RhIr2Ga8 (C2/m) by r²SCAN → electric field gradient V_zz at Rh -6.26 ×10²¹ V/m², electric field gradient asymmetry η at the rhodium nucleus 0.66
AuZnGa (F-43m) by r²SCAN → number of 4p electrons per gallium atom in filled states 2.6, E_F-referenced center of mass of the occupied Ga 4p partial DOS -3.38 eV
BaSi4O9 (P-6c2), Si vacancy, site 6k at 0.45 0.03 0.25 by HSE → (2+/0) CTL above the VBM 1.44 eV, (2+/0) CTL below the CBM 4.75 eV, (0/1-) CTL above the VBM 1.99 eV, (0/1-) CTL below the CBM 4.19 eV, (1-/2-) CTL above the VBM 2.98 eV, (1-/2-) CTL below the CBM 3.20 eV
Rb2Te (P63/mmc) by HSE → ion-clamped dielectric constant 3.99, n 2.00, optical anisotropy Δn 0.028, reflectivity below the band gap 0.111, high-frequency polarizability α_∞ 14.7 Å³ per formula unit
LaYPd4Ge2 (P-6m2) by r²SCAN → electric field gradient V_zz at La -8.73 ×10²¹ V/m², electric field gradient asymmetry η at the lanthanum nucleus 0.00, magnitude of C_Q(La) 43.5 MHz, maximum lanthanum nuclear quadrupole resonance (NQR) frequency 9.32 MHz, electric field gradient V_zz at Y -3.46 ×10²¹ V/m², electric field gradient asymmetry η at the yttrium nucleus 0.00
WB4 (Immm) by r²SCAN → compression modulus 300 GPa; vs measured: WB4 (hexagonal hP10, P63/mmc): bulk modulus 262.5 GPa (single crystal, 295 K, single-crystal X-ray diffraction under pressure to 54 GPa)
LaAuS2(0 0 1) (Pmma), 5.8 Å thick film by HISS → calculated smallest direct gap 2.137 eV
Li2NiMn2AlO8 (P21) by PBEsol+DMFT at 600 K → percentage of magnetic-ion-derived states at the poorer edge of the DMFT gap E_g, reported as 0 if E_g is zero or set by a wide band 40 %
LaMgZn11 (C2/m) by r²SCAN → real dielectric function ε_1(633 nm) -19, imaginary relative permittivity (2nk) at 633 nm 40
sudovikovite (platinum diselenide) by DFT-LDA (remark: doubtful: it relaxed to a cell whose proportions differ from the given one's by over 8%) → density of electronic states g(E) within roughly 0.2 eV on either side of the Fermi level 0.276 states/eV per atom, avg. Fermi velocity v_F 4.732 10⁵ m/s
lanthanum fluoride(0 1 0) (Pmmn), outermost layer half a plane of F, subsurface LaF by r²SCAN → occupied surface-state energy relative to the VBM 0.56 eV, directionally averaged tensile surface stress 1.2 N/m
barium hexafluoroiridate(IV) (R-3) by r²SCAN → compression modulus 43 GPa
Sr3BiP (Pnma), evaluated at temperature T = 600 K by r2SCAN+rVV10 → lattice thermal conductivity κ_L in the a direction 0.47 W m⁻¹ K⁻¹, phonon thermal conductivity along b 0.51 W m⁻¹ K⁻¹, lattice thermal conductivity along the c axis 0.42 W m⁻¹ K⁻¹
SrTaIr2Al (I-4m2) by r²SCAN → first-neighbor distance r(Ir–Al) 2.57 Å, first-neighbor distance r(Ta–Ir) 2.57 Å, first-neighbor distance r(Sr–Ir) 3.28 Å
Fm-3m Al(110) on R-3m LaCuO2(11-20), fit 3 by r2SCAN+rVV10 → closest atomic contact across the interface 1.76 Å, interface dipole potential 2.04 eV
MgHgSn2As4 (I-4) by r²SCAN → lowest zone-centre optic mode frequency (negative when imaginary) 37.99 cm^-1, κ_l,avg (300 K) 2.864 W m⁻¹ K⁻¹, phonon thermal conductivity κ_ph in the plane normal to c at 300 K 3.019 W m⁻¹ K⁻¹, mean phonon thermal conductivity κ_ph at 300 K, excluding phonon-isotope scattering 2.889 W m⁻¹ K⁻¹
Mg3TcH7 (P63/mmc) by r²SCAN → calculated minimum direct band gap 2.99 eV
LaAsP (P21/c) by r²SCAN → electron effective mass for density of states calculations 0.83 m_0, electron effective density of states (Nc) at 300 K 1.9e+19 per cm³, energy separation to the next conduction band 0.00 eV, effective mass of a hole (m*_h) 0.58 m_0, hole density-of-states effective mass 0.90 m_0, effective density of states for holes at T = 300 K 2.1e+19 per cm³
TaCrMn (Imma) by r²SCAN → mean atoms-in-molecules (AIM) charge on Ta 0.71 e, mean atoms-in-molecules (AIM) charge on Cr -0.21 e, mean atoms-in-molecules (AIM) charge on Mn -0.51 e
BaIr3Zn2 (P6/mmm) by r²SCAN → elastic stiffness C11 192 GPa, elastic stiffness C12 152 GPa, elastic stiffness C13 103 GPa, elastic stiffness C33 248 GPa, elastic stiffness C44 63.2 GPa
BeMg3Te3S (Cm) by GGA-PBEsol → static relative permittivity 8.5
MgGa2Bi (P4/mmm) by r²SCAN → shear modulus 6.5 GPa, E-modulus 18.7 GPa, Poisson's coefficient ν 0.43, ρ_calc 6.81 g/cm^3, bulk modulus B 46.0 GPa, universal elastic anisotropy (A_U) 4.3
AgScS2 (R-3m) by r²SCAN → mean atoms-in-molecules (AIM) charge on Ag 0.38 e, mean atoms-in-molecules (AIM) charge on Sc 1.89 e, mean atoms-in-molecules (AIM) charge on S -1.13 e
CsKNa2Te2 (P-3m1) by GGA-PBEsol → formation energy -0.98 eV atom⁻¹